When wurtzite CdS in P6_3mc is calculated with DFT-PBEsol, the stiffness matrix element C13 is 45.40 GPa, the stiffness matrix element C33 is 95.75 GPa, the stiffness matrix element C44 is 15.00 GPa, the Poisson's ratio (Voigt–Reuss–Hill average) is 0.372, the polycrystalline longitudinal sound velocity is 4.187 km/s and the S-wave velocity of the polycrystalline material is 1.893 km/s. Experiment gives it a C13 of 46.2 GPa (hexagonal, single crystal), a C33 of 93.8 GPa, a C44 of 15.04 GPa (wurtzite), a Poisson's ratio of 0.364 (isotropic average of measured elastic constants), a longitudinal speed of sound of 4.47 km/s and a transverse speed of sound of 1800 m/s (hexagonal, point group 6mm, single crystal, shear mode). We ran PBE+D3(BJ) on Br1 In2 P1 in R3m and found that its stiffness matrix element C13 is 9.78 GPa, its stiffness matrix element C33 is 25.34 GPa, its stiffness matrix element C44 is 4.06 GPa and its Poisson's ratio (Voigt–Reuss–Hill average) is 0.322. When AlB2-type ScB2 is calculated with DFT-PBEsol, the stiffness matrix element C13 is 76.39 GPa, the stiffness matrix element C33 is 381.8 GPa, the stiffness matrix element C44 is 195.2 GPa, the Poisson's ratio (Voigt–Reuss–Hill average) is 0.121, the polycrystalline longitudinal sound velocity is 11.21 km/s and the S-wave velocity of the polycrystalline material is 7.362 km/s. We ran DFT-PBEsol on hcp Sc in P6_3/mmc and found that its stiffness matrix element C13 is 30.02 GPa, its stiffness matrix element C33 is 106.2 GPa, its stiffness matrix element C44 is 32.50 GPa, its Poisson's ratio (Voigt–Reuss–Hill average) is 0.251, its polycrystalline longitudinal sound velocity is 5.721 km/s and its S-wave velocity of the polycrystalline material is 3.300 km/s. In the lab, Sc (P63/mmc) shows a C13 of 29.4 GPa (α, close-packed hexagonal, single crystal, 300 K), a C33 of 105.1 GPa (α, close-packed hexagonal, single crystal, 300 K), a C44 of 27.5 GPa (single crystal, 300 K), a Poisson's ratio of 0.279 (polycrystal, 295 K), a longitudinal speed of sound of 5.57 km/s (polycrystal, transducer transit time) and a transverse speed of sound of 3.07 km/s. When Al1 H1 Si1 Sr1 in P3m1 is calculated with DFT-PBEsol, the stiffness matrix element C13 is 25.25 GPa, the stiffness matrix element C33 is 59.35 GPa, the stiffness matrix element C44 is 44.67 GPa, the Poisson's ratio (Voigt–Reuss–Hill average) is 0.187, the polycrystalline longitudinal sound velocity is 5.890 km/s and the S-wave velocity of the polycrystalline material is 3.656 km/s. We ran DFT-PBEsol on LiBPbO4 in I-4 and found that its stiffness matrix element C13 is 60.01 GPa, its stiffness matrix element C33 is 92.91 GPa, its stiffness matrix element C44 is 39.62 GPa, its Poisson's ratio (Voigt–Reuss–Hill average) is 0.310, its polycrystalline longitudinal sound velocity is 4.561 km/s and its S-wave velocity of the polycrystalline material is 2.393 km/s. When Al3 As2 In1 Sb2 in P-4m2 is calculated with DFT-PBEsol, the stiffness matrix element C13 is 44.42 GPa, the stiffness matrix element C33 is 84.38 GPa, the stiffness matrix element C44 is 38.89 GPa, the Poisson's ratio (Voigt–Reuss–Hill average) is 0.278, the Vickers hardness predicted by an empirical model is 4.579 GPa and the polycrystalline longitudinal sound velocity is 4.696 km/s. When Al1 Cu1 Rh2 in P4/mmm is calculated with DFT-PBEsol, the stiffness matrix element C13 is 181.5 GPa, the stiffness matrix element C33 is 293.3 GPa, the stiffness matrix element C44 is 135.1 GPa, the Poisson's ratio (Voigt–Reuss–Hill average) is 0.321, the polycrystalline longitudinal sound velocity is 5.924 km/s and the S-wave velocity of the polycrystalline material is 3.042 km/s.